First-principles data

## titanium zinc oxide (Ti₃ZnO) (space group Cmcm, orthorhombic)
r²SCAN results
phonon-limited resistivity at 300 K: 45 μΩ cm

## half-Heusler LiInSn (space group F-43m)
PBEsol with spin–orbit coupling results
phonon-limited resistivity at 300 K: 20 μΩ cm

## HoCoGe3 (space group Cmmm)
r²SCAN results
phonon-limited resistivity at 300 K: 50 μΩ cm

## YNi2Ga (space group P63/mmc)
PBEsol results
phonon-limited resistivity at 300 K: 15 μΩ cm

## LaCuIn (space group P-62m)
r²SCAN results
phonon-limited resistivity at 300 K: 75 μΩ cm

## WAlB (space group Cmcm)
PBEsol with spin–orbit coupling results
phonon-limited resistivity at 300 K: 24 μΩ cm

## intermetallic Zr₃Au₂Al (space group Fd-3m, cubic)
r²SCAN results
phonon-limited resistivity at 300 K: 201 μΩ cm

## intermetallic MoNi₃Zn₂ (space group P4/mmm, tetragonal)
PBEsol results
phonon-limited resistivity at 300 K: 14 μΩ cm

## L12 ScAl3 (space group Pm-3m)
r²SCAN results
phonon-limited resistivity at 300 K: 6 μΩ cm

## HfMoP (space group P-62m)
PBEsol with spin–orbit coupling results
phonon-limited resistivity at 300 K: 50 μΩ cm

## intermetallic AgAl₇ (space group P2/m, monoclinic)
PBEsol results
phonon-limited resistivity at 300 K: 6 μΩ cm

## intermetallic CaMgZn (space group I4mm, tetragonal)
PBEsol results
phonon-limited resistivity at 300 K: 15 μΩ cm

## intermetallic Mo₅RhAl₂ (space group P-4m2, tetragonal)
PBEsol results
phonon-limited resistivity at 300 K: 41 μΩ cm

## ScZr2C3 (space group P-3m1)
r²SCAN results
phonon-limited resistivity at 300 K: 10 μΩ cm

## hafnium titanium nitride (HfTiN₂) (space group R-3m, rhombohedral)
r²SCAN results
phonon-limited resistivity at 300 K: 22 μΩ cm

## LiTiPd6 (space group Fm-3m)
PBEsol results
phonon-limited resistivity at 300 K: 19 μΩ cm

## intermetallic Ba₃Al₅ (space group P6₃/mmc, hexagonal)
r²SCAN results
phonon-limited resistivity at 300 K: 130 μΩ cm

## yttrium gallium telluride (Y₂Ga₂Te) (space group R-3m, rhombohedral)
r²SCAN results
phonon-limited resistivity at 300 K: 28 μΩ cm

## AlB2-type titanium diboride (space group P6/mmm, hexagonal)
PBEsol results
phonon-limited resistivity at 300 K: 6 μΩ cm
experimental value: resistivity = 7 μΩ cm

## niobium antimonide (Nb₃Sb) (space group Pm-3n, cubic), under biaxial strain of +2.4% in the (110) plane, other dimensions fixed
r²SCAN results
phonon-limited resistivity at 300 K: 88 μΩ cm
experimental value: unstrained Nb3Sb (Pm-3n): resistivity = 70 μΩ cm (single crystal, 295 K, spot-welded leads)

## Sc4Se3S2 (space group C2/m)
r²SCAN results
phonon-limited resistivity at 300 K: 52 μΩ cm